{"compound": "La4Ru4Si3Ge", "space_group": "I4mm", "system": "at a pressure of 1.5 GPa", "method": "r²SCAN+SOC", "computed band gap [eV]": 0.00}
{"compound": "CuPSe", "space_group": "Pnma", "method": "OFR2", "remark": "doubtful: it includes the strain energy of another functional's geometry", "formation enthalpy [eV/atom]": -0.16}
{"compound": "t-hafnium oxide", "method": "BEEF-vdW", "atomic volume [A^3/atom]": 11.4, "measured": "HfO2 (P21/c): volume = 11.53 Å³/atom (diffraction)"}
{"compound": "GaAs–In0.3125Al0.125Ga0.5625As heterointerface, (001) orientation, at the in-plane lattice constant of GaAs", "method": "HSE06+SOC", "conduction-band offset (In0.3125Al0.125Ga0.5625As minus GaAs) [eV]": -0.144, "valence-band offset (GaAs minus In0.3125Al0.125Ga0.5625As) [eV]": -0.0694, "computed energy gap of GaAs [eV]": 1.30, "computed energy gap of In0.3125Al0.125Ga0.5625As [eV]": 1.09}
{"compound": "Ni4Pt", "space_group": "I4/m", "method": "DFT (r2SCAN)", "maximum local magnetic moment [μB]": 0.86, "magnetization [T]": 0.71, "Fermi-level spin polarization magnitude [%]": 73, "energy by which FM order is favored over the best competing order [meV per magnetic atom]": 86}
{"compound": "potassium nickel phosphate", "space_group": "Pna2_1", "method": "r²SCAN+U", "mean Ni spin magnetic moment including the spin polarization it induces [μB]": 2}
{"compound": "TiZrO4", "space_group": "C2/m", "system": "+3% uniaxial deformation along [001], cell otherwise fixed", "method": "DFT (PBEsol)", "energy at which optical absorption first reaches 10 per micrometre [eV]": 3.424, "power reflection coefficient at 589 nm [%]": 18.00, "refractive index at a wavelength of 589 nm": 2.474, "imaginary refractive index (589 nm)": 0.000, "refractive index at a wavelength of 193 nm": 2.008, "imaginary refractive index (193 nm)": 1.093, "measured": "TiZrO4 (Pbcn): refractive index = 2.2 (film, at 500 nm)"}
{"compound": "La5RuIr2", "space_group": "Cm", "method": "DFT (r2SCAN)", "worst-axis resistivity scaling figure of merit ρ_0 × λ [×10⁻¹⁶ Ω m²]": 44.0}
{"compound": "Sc6FeRh5", "space_group": "Immm", "method": "DFT (r2SCAN)", "logarithmic volume derivative of the magnetic moment": 4.65, "bulk modulus B [GPa]": 140}
{"compound": "MgCrZn4", "space_group": "F-43m", "method": "DFT (r2SCAN)", "interband ε_2 at 3 eV": 17, "interband ε_2 at 5 eV": 6.6}
{"compound": "As2Se3", "space_group": "C2/m", "method": "r²SCAN+rVV10", "r2SCAN phonon thermal conductivity in the a direction at room temperature from Boltzmann transport theory [W/(m·K)]": 0.66, "lattice thermal cond. κ_latt ∥ b (T = 300 K, r2SCAN, Boltzmann eq.) [W/(m·K)]": 2.41, "c-axis lattice thermal conductivity at room temperature from the Boltzmann transport equation with r2SCAN [W/(m·K)]": 0.99, "mean free path above which phonons carry half of the heat at room temperature (Boltzmann transport, r²SCAN) [nm]": 12.2, "lattice contribution to the thermal conductivity at room temperature (directional average, single isotope per element, r2SCAN + BTE) [W/(m·K)]": 1.35, "4ph scattering rate Γ_4ph normalised by the total rate for heat-carrying modes at room temperature (BTE with r2SCAN force constants) [%]": 11.1, "measured": "As2Se3 (phase not stated): thermal conductivity = 1.4 W/(m K) (polycrystal, 300 K, approximate value)"}
{"compound": "ZrNi3/BP(001) metal-semiconductor junction", "method": "DFT (r2SCAN)", "specific interface energy γ_i [J m-2]": 0.94}
{"compound": "SnZrCl6", "space_group": "R-3", "system": "+0.8% axial strain in the [0001] direction", "method": "PET-MAD-S 1.6 (machine-learned potential)", "remark": "without LO-TO splitting", "highest Γ-point phonon frequency [cm^-1]": 322}
{"compound": "RbSm3Hf4Sb2Te2O24", "space_group": "P-3", "method": "DFT (r2SCAN)", "formation enthalpy [eV/atom]": -2.69}
{"compound": "strontium digallide", "space_group": "P6/mmm", "method": "DFT (r2SCAN)", "interband ε_2 at 0.5 eV": 13, "interband ε_2 at 0.75 eV": 18, "interband ε_2 at 1 eV": 16, "interband ε_2 at 1.25 eV": 13, "interband ε_2 at 1.5 eV": 15, "interband ε_2 at 2 eV": 14}
{"compound": "gallium iodate", "space_group": "P6_3", "system": "magnesium substituting for gallium (Mg(Ga))", "method": "DD-RSH-CAM", "charge-state transition level (1+/0) referenced to the VBM [eV]": 1.51, "charge-state transition level (1+/0) under the CBM [eV]": 4.78, "charge-state transition level (0/1−) referenced to the VBM [eV]": 1.85, "charge-state transition level (0/1−) under the CBM [eV]": 4.44}
{"compound": "Ca3SnTe4", "space_group": "I-42m", "method": "DFT (r2SCAN)", "lowest zone-center optical phonon frequency (negative if imaginary) [cm^-1]": 32.09}
{"compound": "YMg2Zn2", "space_group": "I4/mmm", "method": "DFT (r2SCAN)", "optical reflectivity R at 450 nm [%]": 51, "optical reflectivity R at 550 nm [%]": 64, "optical reflectivity R at 633 nm [%]": 69, "optical reflectivity R at 650 nm [%]": 69}
{"compound": "MgPt6Zn5", "space_group": "Immm", "method": "DFT (r2SCAN)", "interband ε_2 at 0.5 eV": 20, "interband ε_2 at 0.75 eV": 12, "interband ε_2 at 1 eV": 12, "interband ε_2 at 1.25 eV": 14, "interband ε_2 at 1.5 eV": 16, "interband ε_2 at 2 eV": 14}
{"compound": "Li3US4", "space_group": "I4/mmm", "method": "DFT (r2SCAN)", "number of electrons in occupied 6d states per U atom": 2.7, "number of electrons in occupied 5f states per U atom": 2.9, "band center ε_5f − E_VBM of occupied U states [eV]": -0.88, "number of electrons in occupied 3p states per S atom": 4.7, "band center ε_3p − E_VBM of occupied S states [eV]": -1.99}
{"compound": "La2MnZnAs2O2", "space_group": "P-4m2", "system": "T/K = 600", "method": "DFT (r2SCAN)", "frequency at which the normalised accumulated lattice thermal conductivity for 100 nm crystallites reaches 50% [cm^-1]": 72, "frequency at which the normalised accumulated lattice thermal conductivity for 100 nm crystallites reaches 90% [cm^-1]": 345}
{"compound": "YScNiCu", "space_group": "Amm2", "method": "DFT (r2SCAN)", "real relative permittivity (n² − k²) at 633 nm": -5.5, "optical dielectric constant (imaginary part, 633 nm)": 17}
{"compound": "(110) LaYSc2O6 surface", "space_group": "Pmn2_1", "system": "9.3 Å slab", "method": "hybrid DFT (HSE06)", "surface energy σ [J m-2]": 1.81}
{"compound": "Y(CN2)F", "space_group": "P21/m", "method": "DFT (r2SCAN)", "mean vibrational wavenumber of the Y sublattice [cm^-1]": 180, "mean vibrational wavenumber of the C sublattice [cm^-1]": 880, "mean vibrational wavenumber of the N sublattice [cm^-1]": 596, "mean vibrational wavenumber of the F sublattice [cm^-1]": 296}
{"compound": "Cs2Pt3S4", "space_group": "Fmmm", "system": "Te substituting for S, 1 in 16", "method": "hybrid DFT (HSE06)", "computed widest gap in the density of states around E_F [eV]": 2.562, "computed energy gap between occupied and unoccupied states [eV]": 2.562}
{"compound": "FeCo3PtNi3", "space_group": "R-3m", "system": "zinc substituting for iron (Zn(Fe)), site fraction 1/4", "method": "MACE-MPA-0 (machine-learned potential)", "energy of substitution [eV]": -0.19}
{"compound": "β-hafnium molybdate", "space_group": "C2/c", "system": "promethium substituting for hafnium (Pm(Hf)), in the growth limit that most favours this defect", "method": "r²SCAN with HSE06 band edges", "ΔE_f(q = +1) with the Fermi energy at the VBM [eV]": 2.52, "ΔE_f(q = 0) with the Fermi energy at the VBM [eV]": 2.86, "ΔE_f(q = -1) with the Fermi energy at the VBM [eV]": 3.87}
{"compound": "CuPt-ordered InGaP2", "system": "Ga 2p level, reference: gallium, in space group 64", "method": "DFT (r2SCAN)", "E_B referred to the valence-band maximum (VBM) [eV]": 1116.72, "binding energy shift ΔE_B [eV]": 0.32, "initial-state core-level shift [eV]": -0.38, "final-state relaxation component of ΔBE [eV]": 0.69}
{"compound": "TaRuCo", "space_group": "P63/mmc", "system": "+1.5% uniaxial strain along [0001]", "method": "DFT (PBEsol)", "lowest zone-center optical phonon frequency (negative if imaginary) [cm^-1]": 90.58}
{"compound": "strontium metaniobate", "space_group": "Pbam", "system": "electrons in the conduction band", "method": "HSE06+SOC", "900 K Seebeck coefficient when doped to 1e+18 carriers per cubic centimeter [uV/K]": -649, "900 K Seebeck coefficient when doped to 1e+19 carriers per cubic centimeter [uV/K]": -451, "900 K Seebeck coefficient when doped to 1e+20 carriers per cubic centimeter [uV/K]": -258, "900 K Seebeck coefficient when doped to 1e+21 carriers per cubic centimeter [uV/K]": -95}
{"compound": "TlPbCo2GeO4(PO4)", "space_group": "P2_1", "method": "r²SCAN+U", "rigidity modulus [GPa]": 21, "modulus of elasticity [GPa]": 53}
{"compound": "AgCuF5", "space_group": "C2/c", "method": "DFT (r2SCAN)", "atomic volume [A^3/atom]": 13.1}